{"formula": "La2IrO6", "sg": "P2_1/c, #14", "xc": "HSE06 hybrid DFT", "calculated minimum direct energy gap [eV]": 2.03}
{"formula": "Fr2TlLuF6", "sg": "Fm-3m, #225", "xc": "HSE06 hybrid DFT", "calculated minimum direct energy gap [eV]": 6.32, "calculated fundamental gap including spin–orbit effects [eV]": 5.74, "calculated min. direct gap (incl. SOC) [eV]": 5.96}
{"formula": "K4PtP2S8", "sg": "P-1", "xc": "HSE06 hybrid DFT", "calculated minimum direct energy gap [eV]": 3.21, "calculated fundamental gap including spin–orbit effects [eV]": 3.17, "calculated min. direct gap (incl. SOC) [eV]": 3.17}
{"formula": "Cs2CaCdBr6", "sg": "P-3m1", "xc": "HSE06 hybrid DFT", "calculated minimum direct energy gap [eV]": 4.48, "calculated fundamental gap including spin–orbit effects [eV]": 4.29, "calculated min. direct gap (incl. SOC) [eV]": 4.36}
{"formula": "Zn2TiO4", "sg": "P4_322, #95", "xc": "HSE06 hybrid DFT", "calculated minimum direct energy gap [eV]": 4.16, "calculated fundamental gap including spin–orbit effects [eV]": 4.15, "measured": "Zn2TiO4 (cubic inverse spinel, Fd-3m): optical gap 3.44 eV (direct Tauc plot, phase assigned within multiphase powder, diffuse reflectance Tauc plot), optical gap 3.56 eV (direct Tauc plot, phase assigned within multiphase powder, diffuse reflectance Tauc plot)"}
{"formula": "r-BS", "sg": "R-3m, #166", "xc": "r2SCAN+rVV10", "calculated minimum direct energy gap [eV]": 3.40}
{"formula": "BeAl2SiN4", "sg": "I-4, #82", "xc": "HSE06 hybrid DFT", "calculated minimum direct energy gap [eV]": 4.68}
{"formula": "CsK2MnH6", "sg": "I4/mmm, #139", "xc": "r2SCAN meta-GGA", "calculated minimum direct energy gap [eV]": 0.50}
{"formula": "ordered Sn0.8Ge0.2O", "sg": "P4/n, #85", "xc": "HSE06 hybrid DFT", "calculated minimum direct energy gap [eV]": 1.40, "calculated fundamental gap including spin–orbit effects [eV]": 0.84}
{"formula": "C16H14Cr2O4Se", "sg": "C2/c, #15", "xc": "r2SCAN+rVV10", "calculated minimum direct energy gap [eV]": 1.52}
{"formula": "AgBiGe2S6", "sg": "C2/c, #15", "xc": "r2SCAN meta-GGA", "calculated minimum direct energy gap [eV]": 1.43, "calculated fundamental gap including spin–orbit effects [eV]": 1.15}
{"formula": "AgIn(SO4)2", "sg": "R-3, #148", "xc": "HSE06 hybrid DFT", "calculated minimum direct energy gap [eV]": 4.95, "calculated fundamental gap including spin–orbit effects [eV]": 4.81, "calculated min. direct gap (incl. SOC) [eV]": 4.81}
{"formula": "Ba2CrHO3", "sg": "Immm, #71", "xc": "HSE06 hybrid DFT", "calculated minimum direct energy gap [eV]": 2.51}
{"formula": "C17H17ClN2O3", "sg": "P-1", "xc": "HSE06 hybrid DFT", "calculated minimum direct energy gap [eV]": 3.48, "calculated fundamental gap including spin–orbit effects [eV]": 3.48}
{"formula": "NaIrPbH6", "sg": "F-43m", "xc": "HSE06 hybrid DFT", "calculated minimum direct energy gap [eV]": 2.96, "calculated fundamental gap including spin–orbit effects [eV]": 2.81, "calculated min. direct gap (incl. SOC) [eV]": 2.90}
{"formula": "AcMgH5", "sg": "Cmcm, #63", "xc": "HSE06 hybrid DFT", "calculated minimum direct energy gap [eV]": 2.77, "calculated fundamental gap including spin–orbit effects [eV]": 2.72, "calculated min. direct gap (incl. SOC) [eV]": 2.77}
{"formula": "CdZnSeS", "sg": "I212121", "xc": "HSE06 hybrid DFT", "calculated minimum direct energy gap [eV]": 2.16, "measured": "Cd0.5Zn0.5S0.5Se0.5 (wurtzite, P63mc): band gap 2.43 eV (film, 300 K, optical transmission)"}
{"formula": "Ca3B2N4", "sg": "Immm, #71", "xc": "r2SCAN meta-GGA", "calculated minimum direct energy gap [eV]": 1.93}
{"formula": "CsBiGeS4", "sg": "P21/c", "case": "on the r2SCAN+rVV10 structure", "xc": "r2SCAN0", "calculated minimum direct energy gap [eV]": 3.63}
{"formula": "Tm(OH)2Cl", "sg": "P21/m", "xc": "HSE06 hybrid DFT", "remark": "4f levels left out", "calculated minimum direct energy gap [eV]": 6.27}
{"formula": "C18H18Cu3N18Na2O6", "sg": "P-1", "xc": "HSE06 hybrid DFT", "calculated minimum direct energy gap [eV]": 2.19}
{"formula": "KTlTcF6", "sg": "P-31c", "xc": "HSE06 hybrid DFT", "calculated minimum direct energy gap [eV]": 4.37}
{"formula": "InSbSe", "sg": "Pnma, #62", "xc": "HSE06 hybrid DFT", "calculated minimum direct energy gap [eV]": 1.60, "calculated fundamental gap including spin–orbit effects [eV]": 1.39}
{"formula": "NaSbTe2", "sg": "R-3m, #166", "xc": "HSE06 hybrid DFT", "calculated minimum direct energy gap [eV]": 1.46, "calculated fundamental gap including spin–orbit effects [eV]": 0.97, "calculated min. direct gap (incl. SOC) [eV]": 1.15, "measured": "NaSbTe2 (alloy, Fm-3m): band gap 0.47 eV"}
{"formula": "C6H12MnO14P2", "sg": "P-1", "xc": "HSE06 hybrid DFT", "calculated minimum direct energy gap [eV]": 3.85}
{"formula": "Ra2Ni(OH)6", "sg": "P21/c", "xc": "r2SCAN+U", "calculated minimum direct energy gap [eV]": 4.14, "calculated fundamental gap including spin–orbit effects [eV]": 4.13}
{"formula": "Mo2O3", "sg": "P-31c", "xc": "r2SCAN+U", "calculated minimum direct energy gap [eV]": 2.95}
{"formula": "CsK2VF6", "sg": "P21/c", "xc": "r2SCAN+U", "calculated minimum direct energy gap [eV]": 1.92}
{"formula": "AlCrF5", "sg": "Immm, #71", "xc": "r2SCAN+U", "calculated minimum direct energy gap [eV]": 1.59}
{"formula": "cubic BAs", "sg": "F-43m, #216", "case": "structure from r2SCAN relaxation", "xc": "CAM-B3LYP", "calculated minimum direct energy gap [eV]": 6.82, "measured": "smallest direct gap 4.12 eV (298 K, ellipsometry)"}
{"formula": "CsLiSO4", "sg": "Pnma, #62", "xc": "r2SCAN meta-GGA", "calculated minimum direct energy gap [eV]": 6.11}
{"formula": "Rb3Cr2NpSe6", "sg": "C2/m, #12", "xc": "HSE06 hybrid DFT", "calculated minimum direct energy gap [eV]": 1.41}